Ir1 Ru1 W2 in P4/mmm, No. 123 by BEEF-vdW => volume 15.2 Å³/atom
Y5Cu2O4(OH)2Se2S2 in R-3m by r2SCAN+D4 => volume 15.8 Å³/atom
Cu1 S2 Tm1 in Pnma, No. 62 by r2SCAN+rVV10 => volume 19.7 Å³/atom [lab value: volume 20.40 Å³/atom (diffraction)]
Br2 Ca7 H12 in P-6, No. 174 by DFT (r2SCAN) => volume 13.6 Å³/atom
lanthanum lutetium oxide in R-3, No. 148 by DFT (r2SCAN) => volume 15.5 Å³/atom
Bi2 Po3 in R-3m, No. 166 by vdW-DF-cx => volume 36.0 Å³/atom
Pt5Cu2Ga in Pbam by DFT (r2SCAN) => volume 14.2 Å³/atom
Bi1 Mo1 N3 in Ama2, No. 40 by PET-OMAD-S (machine-learned potential) => volume 15.6 Å³/atom
La2CuSiN4 in P-1 by DFT (r2SCAN) => volume 15.0 Å³/atom
Mn2 Nb5 Ta5 in Pmmm, No. 47, (1,1) superlattice by DFT-PBEsol => volume 16.4 Å³/atom
Hf3 Mg1 Zn1 Zr1 in I4/mmm, No. 139 by DFT (r2SCAN) => volume 21.2 Å³/atom
tetragonal spinel cupric chromite by r2SCAN+U => volume 10.2 Å³/atom [lab value: volume 10.13 Å³/atom (295 K, diffraction)]
Fe3 Sn1 in P63/mmc, No. 194 by HSEsol (remark: doubtful) => volume 14.2 Å³/atom [lab value: volume 13.98 Å³/atom (diffraction)]
thorium nitride fluoride in R-3m, No. 166 by DFT (r2SCAN) => volume 15.7 Å³/atom
Pt4 Sn5 in P63/mmc, No. 194 by DFT (r2SCAN) => volume 21.1 Å³/atom
As4 Be1 Mg1 Si2 in I-4, No. 82 by DFT (r2SCAN) => volume 21.1 Å³/atom